Crystal  Symmetry  Case  Functional  Remark  Result  measured
Ba2ZnGe2O7  No. 113  Zn-site Li, in the growth that favours it most  r2SCAN with HSE06 band edges  -  formation energy (EF = Eg/2) 0.56 eV  -
MgAl2GeN4  No. 121  -  DFT-r2SCAN  -  V/N 11.0 Å^3/atom  -
HoAg2In  No. 225  -  DFT-r2SCAN  -  unscreened Drude plasma energy 4.99 eV; energy of the lowest plasmon mode 11.85 eV; αs (opaque sample) 43 %; visible transmittance T_vis at a film thickness of 10 nm 24 %; average interband ε₂ between 800 and 2500 nm 19  -
SrBi2F8  C2/m  -  DFT-r2SCAN  elastically unstable  elastic modulus c46 7.3 GPa  -
SrMgRh  No. 62  -  DFT-r2SCAN  -  (ρλ)_max (worst transport axis) 28.7 ×10⁻¹⁶ Ω m²  -
CsTmSiS4  No. 19  -  r2SCAN+rVV10  -  Cs-site Vzz 7.13 ×10²¹ V/m²; EFG asymmetry (Cs) 0.30; unsigned quadrupole coupling constant (QCC) of Cs 0.591 MHz; frequency of the uppermost Cs NQR line 0.125 MHz; Si-site Vzz -1.10 ×10²¹ V/m²; EFG asymmetry (Si) 0.70  -
Ca2VO3  Immm  -  r2SCAN+U  -  incompressibility 134 GPa  -
Ag16Ga15AsTe8S24  No. 1  -  r2SCANh  -  calculated band gap with SOC 1.85 eV; crystal density 5.09 g cm⁻³; energy relative to competing phases 46 meV atom⁻¹  -
C6H9BBr3P  P21/c  -  r2SCAN+rVV10  -  B-site Vzz -0.90 ×10²¹ V/m²; EFG asymmetry (B) 0.04; unsigned quadrupole coupling constant (QCC) of B 0.885 MHz; frequency of the uppermost B NQR line 0.443 MHz; P-site Vzz -4.66 ×10²¹ V/m²; EFG asymmetry (P) 0.01  -
Mn2NiBe  No. 129  -  DFT-r2SCAN  -  rigidity modulus 53 GPa; modulus of elasticity in tension 136 GPa  -
AlGa2  No. 139  on the lattice of InGa2  BEEF-vdW  doubtful  mean Fermi velocity ⟨vF⟩ 8.856 10⁵ m/s  -
B2NAs  No. 115  -1.6% uniaxial strain along [001]  r2SCAN+rVV10  -  E_strain 3.294 meV atom⁻¹; uniaxial tensile stress (negative in compression) -6.694 GPa  -
chalcopyrite CdSiAs2  No. 122  -2.25% biaxial strain in the (100) plane, other dimensions held  DFT-PBEsol  -  CBM effective mass 0.07 m0  -
MnSc3S6  No. 146  interstitial S (S_i) diffusion, path: the easiest  r2SCAN on a learned potential's paths  -  barrier height for migration 0.60 eV  -
HfPd6Cu5  No. 65  -  DFT-r2SCAN  -  total DOS at the Fermi energy calculated with SOC 0.32 per eV per atom  -
AcAuSi  P63/mmc  -  DFT-r2SCAN  -  NN Au–Si separation 2.57 Å; NN Ac–Au separation 3.39 Å  -
Cs3RbSr2Ca2As4  No. 42  -  evGW@r2SCAN  -  calculated band gap Eg 2.33 eV  -
HgCd3Se8  R-3  temperature: 300  r2SCAN+rVV10  -  LTC in the direction of easiest heat flow at 300 K from the phonon Boltzmann equation at the r2SCAN level 0.88 W/m-K; average lattice thermal conductivity κL at 300 K without isotope scattering (Boltzmann transport equation, r2SCAN) 0.83 W/m-K; relative weight of four-phonon processes in the scattering of heat-conducting phonons at 300 K (r2SCAN Boltzmann transport) 17.4 %; Λ50 at 300 K (phonon BTE, r2SCAN) 4.1 nm; BTE-calculated LTC along the a axis at 300 K using r2SCAN 0.80 W/m-K; b-axis lattice thermal conductivity at 300 K from the Boltzmann transport equation with r2SCAN 0.80 W/m-K  -
LaCr4N4  I4/m  -  DFT-r2SCAN  -  elastic modulus c11 380 GPa; elastic modulus c12 68.8 GPa; elastic modulus c13 100 GPa; elastic modulus c33 350 GPa; elastic modulus c44 128 GPa; elastic modulus c66 115 GPa  -
Lu2Co3NiSi4  No. 72  Ibam order with 50% unlike pairs  HISS  doubtful: it includes the strain energy of another functional's geometry  energy relative to the C222 ordering -2.754 meV atom⁻¹  -
C18H4F4N4S4  P-1  -  r2SCAN+rVV10  -  S 3p orbital occupancy per atom 3.7; occupied S 3p band center relative to the valence band maximum -4.82 eV; F 2p orbital occupancy per atom 5.0; occupied F 2p band center relative to the valence band maximum -7.24 eV  -
Sb  No. 51  -  r2SCAN+rVV10  -  incompressibility 32 GPa  Sb (rhombohedral, R-3m): bulk modulus = 38.2 GPa
D03 Fe3Ge  -  -  DFT-PBEsol  -  near-Fermi-level density of states (DOS, window half-width ≈ 0.2 eV) 0.761 states/eV per atom; mean Fermi velocity ⟨vF⟩ 2.717 10⁵ m/s; degree of spin polarisation around EF -21.28 %; maximum atom-resolved spin moment 2.523 Bohr magnetons; E_MCA (positive: easy axis, negative: easy plane) 0.000 meV atom⁻¹; magneto-crystalline anisotropy energy (MAE) per volume (positive values favour an easy axis) 0.000 MJ/m³  Fe3Ge (Pm-3m): ordered moment = 2.2 μB (for Fe, by magnetisation measurements)
K5AgO2Te  No. 123  -  r2SCAN+rVV10  -  in-plane (ab) electron effective mass 1.1 m0; electron effective mass along [001] 1.6 m0  -
TiPt4Zn3  No. 51  -  DFT-r2SCAN  -  crystal density 14.66 g cm⁻³; energy relative to competing phases 12 meV atom⁻¹; cohesive energy Ec 4.74 eV atom⁻¹; DOS at the Fermi level 0.28 per eV per atom  -
Ti4Al3  No. 191  +2% uniaxial strain along [11-20]  DFT-r2SCAN  -  V/N 16.4 Å^3/atom  -
HgZnSe2  Pna21  N on Se's site, site 4a at 0.07 0.61 0.65, in the growth that favours it most  r2SCAN+rVV10 with HSE06 band edges  -  defect formation energy at the valence band maximum (q = 0) 3.90 eV; defect formation energy at the valence band maximum (q = -1) 3.95 eV  -
Au5Zn2  No. 15  -  DFT-r2SCAN  -  elastic modulus c46 -6.9 GPa  -
Ca2Pd3Ge  No. 166  -  DFT-r2SCAN  -  intraband plasma frequency Ωp 4.2 eV; rms Fermi velocity 0.68 ×10⁶ m/s; Fermi-level density of states g(EF) summed over spin 0.27 per eV per atom; electron-phonon coupling strength 0.20; transport e-ph coupling strength (λtr) 0.21; λtr-weighted median phonon energy 14 meV  -
ScAl2Si2  No. 164  (11-20)-oriented surface, 10.3 Å film  rev-vdW-DF2  -  calculated band gap Eg 0.00 eV  -
La2GaN3  C2/c  O on N's site, site 8f at 0.17 0.32 0.37  r2SCAN with HSE06 band edges  -  (-1/+1) thermodynamic transition level above the valence band edge 2.47 eV  -
Sc3Cu3SiGe2  No. 189  -  DFT-PBEsol  -  incompressibility 120 GPa  -